DFT results

beta-MgMoO4 (C2/m) by PBEsol0 → calculated band gap 6.09 eV [experimental value: band gap = 4.97 eV (single crystal, optical absorption edge)]